DFT results

With r2SCAN+rVV10, we obtain for SrAs4 (P41212) a rate of change of the band gap with pressure of -58.3 meV/GPa, a theoretical derivative of the band gap with respect to ln V of 1.86 eV and a K of 32.0 GPa.

With r²SCAN, we obtain for La2O2(CO3) (Ama2) a rate of change of the band gap with pressure of 11.3 meV/GPa, a theoretical derivative of the band gap with respect to ln V of -1.27 eV, a theoretical dE_g^dir/d ln V of -1.28 eV and a K of 113 GPa.

Calculations on BaMnS3 (Pnma) with r²SCAN yield a rate of change of the band gap with pressure of -50.3 meV/GPa, a theoretical derivative of the band gap with respect to ln V of 2.26 eV, a theoretical dE_g^dir/d ln V of 2.26 eV, a d ln M/d ln V of 0.37 and a K of 44.9 GPa.

With r2SCAN+rVV10, we obtain for InSiTe3 (C2/m) a rate of change of the band gap with pressure of -85.2 meV/GPa, a theoretical derivative of the band gap with respect to ln V of 1.91 eV, a theoretical dE_g^dir/d ln V of 1.47 eV and a K of 22.4 GPa.

Calculations on YBiO2F2 (P-4m2) with r²SCAN yield a rate of change of the band gap with pressure of 25.1 meV/GPa, a theoretical derivative of the band gap with respect to ln V of -3.31 eV, a theoretical dE_g^dir/d ln V of -3.10 eV and a K of 132 GPa.

With r²SCAN, we obtain for MgAlO5As (C2/c) a rate of change of the band gap with pressure of 12.3 meV/GPa, a theoretical derivative of the band gap with respect to ln V of -1.72 eV, a theoretical dE_g^dir/d ln V of -2.58 eV and a K of 140 GPa.

With r²SCAN, we obtain for Ba3CaRhO6 (R-3c) a rate of change of the band gap with pressure of -9.1 meV/GPa, a theoretical derivative of the band gap with respect to ln V of 0.94 eV, a theoretical dE_g^dir/d ln V of 0.86 eV, a d ln M/d ln V of 0.14 and a K of 103 GPa.

Calculations on Na3GdBr6 (P21/c) with r2SCAN+rVV10 yield a rate of change of the band gap with pressure of 15.8 meV/GPa, a theoretical derivative of the band gap with respect to ln V of -0.33 eV, a theoretical dE_g^dir/d ln V of -0.49 eV, a d ln M/d ln V of 0.01 and a K of 20.6 GPa.

With r2SCAN+rVV10, we obtain for NbH10C4OS2Cl3 (P1) a rate of change of the band gap with pressure of -55.6 meV/GPa, a theoretical derivative of the band gap with respect to ln V of 0.64 eV, a theoretical dE_g^dir/d ln V of 0.46 eV and a K of 11.5 GPa.

With r²SCAN, we obtain for CuSnTeO6 (C2/c) a rate of change of the band gap with pressure of -44.8 meV/GPa, a theoretical derivative of the band gap with respect to ln V of 3.70 eV, a theoretical dE_g^dir/d ln V of 3.91 eV, a d ln M/d ln V of -0.07 and a K of 82.5 GPa.

Calculations on GaCuI4 (I-4) with r2SCAN+rVV10 yield a rate of change of the band gap with pressure of -143 meV/GPa, a theoretical derivative of the band gap with respect to ln V of 2.01 eV, a theoretical dE_g^dir/d ln V of 0.83 eV and a K of 14.0 GPa.

With r²SCAN, we obtain for alpha-PbO2-type SnO2 (Pbcn) a rate of change of the band gap with pressure of 57.7 meV/GPa, a theoretical derivative of the band gap with respect to ln V of -11.5 eV, a theoretical dE_g^dir/d ln V of -10.8 eV and a K of 200 GPa. Experiment gives SnO2 (Pbcn) a bulk modulus of 208 GPa (powder, X-ray diffraction in a diamond anvil cell).

Calculations on VSc2ZnO6 (P1) with r2SCAN+U yield a rate of change of the band gap with pressure of -10.1 meV/GPa, a theoretical derivative of the band gap with respect to ln V of 1.48 eV, a theoretical dE_g^dir/d ln V of 0.76 eV, a d ln M/d ln V of 0.30 and a K of 146 GPa.

With r2SCAN+rVV10, we obtain for Mo2WTe2Se4 (P3m1) a rate of change of the band gap with pressure of 19.2 meV/GPa, a theoretical derivative of the band gap with respect to ln V of -0.64 eV, a theoretical dE_g^dir/d ln V of -1.79 eV and a K of 33.3 GPa.

Calculations on LaAlH6 (R-3m) with r²SCAN yield a rate of change of the band gap with pressure of 29.3 meV/GPa, a theoretical derivative of the band gap with respect to ln V of -1.97 eV, a theoretical dE_g^dir/d ln V of -0.87 eV and a K of 67.3 GPa.

With r2SCAN+rVV10, we obtain for TaP4S5Cl5 (P-1) a rate of change of the band gap with pressure of -115 meV/GPa, a theoretical derivative of the band gap with respect to ln V of 1.46 eV, a theoretical dE_g^dir/d ln V of 1.47 eV and a K of 12.8 GPa.

Calculations on C16H26Cl2N2O16 (P-1) with r2SCAN+rVV10 yield a rate of change of the band gap with pressure of -82.9 meV/GPa, a theoretical derivative of the band gap with respect to ln V of 1.62 eV, a theoretical dE_g^dir/d ln V of 1.47 eV and a K of 19.6 GPa.

With r²SCAN, we obtain for PtSm2BaO5 (P4/mbm) (remark: 4f levels left out) a rate of change of the band gap with pressure of 5.7 meV/GPa, a theoretical derivative of the band gap with respect to ln V of -0.81 eV, a theoretical dE_g^dir/d ln V of -1.41 eV and a K of 143 GPa.

With r2SCAN+rVV10, we obtain for SnSr2SbAs (P21/m) a rate of change of the band gap with pressure of 57.6 meV/GPa, a theoretical derivative of the band gap with respect to ln V of -1.95 eV, a theoretical dE_g^dir/d ln V of -2.10 eV and a K of 33.8 GPa.

With r2SCAN+rVV10, we obtain for Tl6SCl4 (P4/mnc) a rate of change of the band gap with pressure of -133 meV/GPa, a theoretical derivative of the band gap with respect to ln V of 3.00 eV, a theoretical dE_g^dir/d ln V of 3.00 eV and a K of 22.6 GPa.

Calculations on Zn2FeP2O8 (P-1) with r2SCAN+U yield a rate of change of the band gap with pressure of -9.5 meV/GPa, a theoretical derivative of the band gap with respect to ln V of 1.14 eV, a theoretical dE_g^dir/d ln V of 1.71 eV, a d ln M/d ln V of -0.01 and a K of 120 GPa.

With r²SCAN, we obtain for MoNa4O2N2 (P-1) a rate of change of the band gap with pressure of 45.8 meV/GPa, a theoretical derivative of the band gap with respect to ln V of -2.43 eV, a theoretical dE_g^dir/d ln V of -2.57 eV and a K of 53.2 GPa.

Calculations on Tm2Mn2O7 (Fd-3m) with r2SCAN+U (remark: 4f levels left out; 4f moments left out) yield a rate of change of the band gap with pressure of 25.8 meV/GPa, a theoretical derivative of the band gap with respect to ln V of -5.59 eV, a theoretical dE_g^dir/d ln V of -6.16 eV, a d ln M/d ln V of 0.59 and a K of 217 GPa.

With r²SCAN, we obtain for Ag2In2SnS6 (C2/m) a rate of change of the band gap with pressure of -341 meV/GPa, a theoretical derivative of the band gap with respect to ln V of 8.44 eV and a K of 24.7 GPa.